Simulation summary

- anatase titanium(IV) oxide in I41/amd: r²SCAN+D3(BJ)-ATM theoretical max. energy gap near EF 2.524 eV, theoretical ε(lowest unoccupied) − ε(highest occupied) 2.524 eV [expt.: band gap = 3.2 eV (anatase)]
- In4ClI3 in Cmmm, substitutional Se impurity at the Cl site (Se_Cl), 1/4 substitution: HSE06 hybrid DFT theoretical max. energy gap near EF 1.289 eV, theoretical ε(lowest unoccupied) − ε(highest occupied) 0.000 eV
- wolframite-type NiMoO4 in P2/c, Li substituting for Ni, 25% Li: LAK (remark: not the ground state) theoretical max. energy gap near EF 1.498 eV, theoretical ε(lowest unoccupied) − ε(highest occupied) 0.000 eV [expt.: undoped NiMoO4 (P2/c): band gap = 1.7 eV (polycrystal, 295 K, optical reflectance edge)]
- Mg3Cd5S8 in R3m, neutral Mg vacancy defect (Vac_Mg) (site 2 of 3), 48-atom simulation cell: DFT-LDA (remark: doubtful: the moment doesn't fit the electron count, so bands are partly filled on this k-mesh) theoretical max. energy gap near EF 1.246 eV, theoretical ε(lowest unoccupied) − ε(highest occupied) 0.000 eV
- CsSiTe3 in Cc, substitutional I impurity at the Te site (I_Te) (site 2 of 6), 1/24 substitution: HSE06 hybrid DFT theoretical max. energy gap near EF 0.911 eV, theoretical ε(lowest unoccupied) − ε(highest occupied) 0.911 eV, net spin magnetisation per cell 1 μ_B, maximum site-projected spin moment 0.246 μ_B
- ScAgZrS4 in Imma, neutral S vacancy defect (Vac_S) (next to 1 Ag, 1 Sc and 2 Zr), 28-atom simulation cell: DD-r²SCANH theoretical max. energy gap near EF 1.585 eV, theoretical ε(lowest unoccupied) − ε(highest occupied) 1.585 eV
- ScSbSe2Te, neutral Se vacancy (next to 2 Sb and 1 Sc) in a sheet, 30-atom cell: DFT (PBEsol) theoretical max. energy gap near EF 0.235 eV, theoretical ε(lowest unoccupied) − ε(highest occupied) 0.235 eV
- GeSb4Se7 in P-3m1: HLE17 theoretical max. energy gap near EF 0.569 eV, theoretical ε(lowest unoccupied) − ε(highest occupied) 0.569 eV
- rhombohedral LaAlO3 in R-3c: HSE06 hybrid DFT theoretical max. energy gap near EF 5.316 eV, theoretical ε(lowest unoccupied) − ε(highest occupied) 5.316 eV [expt.: band gap = 5.6 eV (perovskite)]
- CaB2SiO6 in R-3, S substituting for O, 16.7% S: HSE06 hybrid DFT theoretical max. energy gap near EF 5.326 eV, theoretical ε(lowest unoccupied) − ε(highest occupied) 5.326 eV
- Cs2SeS2 in Cmc21, neutral Se vacancy defect (Vac_Se), 40-atom simulation cell: r2SCAN meta-GGA theoretical max. energy gap near EF 1.183 eV, theoretical ε(lowest unoccupied) − ε(highest occupied) 1.183 eV
- Ba2BiTaO6 in R-3, substitutional Zn impurity at the Ta site (Zn_Ta), 1/4 substitution: HSE06 hybrid DFT theoretical max. energy gap near EF 2.381 eV, theoretical ε(lowest unoccupied) − ε(highest occupied) 0.000 eV [expt.: Ba2BiTaO6 (R-3): band gap = 3.2 eV (film, 40 nm, optical absorption)]
- BaGaSnH in P3m1, substitutional Sb impurity at the Sn site (Sb_Sn), 1/9 substitution: HSE06 hybrid DFT theoretical max. energy gap near EF 0.562 eV, theoretical ε(lowest unoccupied) − ε(highest occupied) 0.000 eV
- ScAgTe2 in R3m, neutral Sc-on-Ag antisite (Sc_Ag), 28-atom simulation cell: r2SCAN meta-GGA theoretical max. energy gap near EF 0.790 eV, theoretical ε(lowest unoccupied) − ε(highest occupied) 0.000 eV
- silver aluminum diselenide in P-4m2, substitutional Ga impurity at the Al site (Ga_Al), 1/8 substitution: HSE06 hybrid DFT theoretical max. energy gap near EF 1.667 eV, theoretical ε(lowest unoccupied) − ε(highest occupied) 1.667 eV [expt.: undoped AgAlSe2 (I-42d): band gap = 2.5 eV]
- MgCd2Zn2O5 in Cm: DFT (PBEsol) theoretical max. energy gap near EF 0.379 eV, theoretical ε(lowest unoccupied) − ε(highest occupied) 0.379 eV
- CaPdF5 in C2/c, O substituting for F (site 1 of 3), 10% O: HSE06 hybrid DFT theoretical max. energy gap near EF 2.864 eV, theoretical ε(lowest unoccupied) − ε(highest occupied) 2.172 eV, net spin magnetisation per cell 1 μ_B, maximum site-projected spin moment 0.664 μ_B
- MgZn3O4 in C2/m: HSE06 hybrid DFT theoretical max. energy gap near EF 3.152 eV, theoretical ε(lowest unoccupied) − ε(highest occupied) 3.152 eV [expt.: MgZn3O4 (alloy, P63mc): band gap = 3.83 eV (film, optical absorption)]
- MgCd2SSe2 in Cm: HSE06 hybrid DFT theoretical max. energy gap near EF 2.189 eV, theoretical ε(lowest unoccupied) − ε(highest occupied) 2.189 eV
- CdHgSeTe in P2: HSE06 hybrid DFT theoretical max. energy gap near EF 0.739 eV, theoretical ε(lowest unoccupied) − ε(highest occupied) 0.739 eV
- Ga5Al3P5As3 in P1, neutral Ga vacancy defect (Vac_Ga) (site 3 of 5), 32-atom simulation cell: HSE06 hybrid DFT theoretical max. energy gap near EF 0.250 eV, theoretical ε(lowest unoccupied) − ε(highest occupied) 0.000 eV
- β-bismuth orthoniobate, substitutional Ru impurity at the Nb site (Ru_Nb) (site 1 of 2), 1/4 substitution: B3LYP theoretical max. energy gap near EF 2.311 eV, theoretical ε(lowest unoccupied) − ε(highest occupied) 2.311 eV, net spin magnetisation per cell 3 μ_B, maximum site-projected spin moment 1.581 μ_B [expt.: BiNbO4 (P-1): optical gap = 3.36 eV (at an unstated temperature, by diffuse reflectance, on a polycrystal)]
- AgCd2GaSe4 in I-42m, As substituting for Se, 1 in 16: HSE06 hybrid DFT (remark: doubtful) theoretical max. energy gap near EF 0.536 eV [expt.: undoped AgCd2GaSe4 (phase not stated): band gap = 1.7 eV (293 K, approximate value)]
- Ba2MnAs2O8 in P-1: HSE06 hybrid DFT theoretical max. energy gap near EF 3.622 eV, theoretical ε(lowest unoccupied) − ε(highest occupied) 3.622 eV, maximum site-projected spin moment 4.356 μ_B
- In3AlAs3Sb in Pmm2: r²SCAN+SOC theoretical max. energy gap near EF 0.289 eV, theoretical ε(lowest unoccupied) − ε(highest occupied) 0.289 eV
- Ba2SrTi3O9 in Cm, substitutional K impurity at the Ba site (K_Ba), 1/4 substitution: optB88-vdW theoretical max. energy gap near EF 1.971 eV, theoretical ε(lowest unoccupied) − ε(highest occupied) 0.000 eV
- BaAgSbSe3 in P21/m, Bi substituting for Sb, 1 in 4: DD-PBE0 theoretical max. energy gap near EF 1.206 eV, theoretical ε(lowest unoccupied) − ε(highest occupied) 1.206 eV
- CdZn4S5 in Cm, neutral native Cd interstitial (Cd_i), 30-atom simulation cell: HSE06 hybrid DFT theoretical max. energy gap near EF 1.696 eV, theoretical ε(lowest unoccupied) − ε(highest occupied) 1.409 eV [expt.: CdZn4S5 (alloy, F-43m): band gap = 3.25 eV (film, 190 nm, optical absorption)]
- Bi2Si3O9 in P63/m, substitutional Sr impurity at the Bi site (Sr_Bi), 1/4 substitution: MN15-L theoretical max. energy gap near EF 3.105 eV, theoretical ε(lowest unoccupied) − ε(highest occupied) 0.413 eV
- strontium tin oxide in Imma, substitutional Re impurity at the Sr site (Re_Sr), 1/8 substitution: DD-PBE0 (remark: doubtful: the moment doesn't fit the electron count, so bands are partly filled on this k-mesh) theoretical max. energy gap near EF 1.329 eV, theoretical ε(lowest unoccupied) − ε(highest occupied) 0.000 eV, net spin magnetisation per cell 3.25 μ_B, maximum site-projected spin moment 2.256 μ_B [expt.: SrSnO3 (Pnma): optical gap = 3.88 eV (298 K, direct allowed, undoped sample, UV-visible absorption)]
- SnZrCl6 in R-3: HSE06 hybrid DFT theoretical max. energy gap near EF 3.246 eV, theoretical ε(lowest unoccupied) − ε(highest occupied) 3.246 eV
- Pb5SSe4 in I4/m: GW (G0W0 from r²SCAN) theoretical max. energy gap near EF 0.610 eV, theoretical ε(lowest unoccupied) − ε(highest occupied) 0.610 eV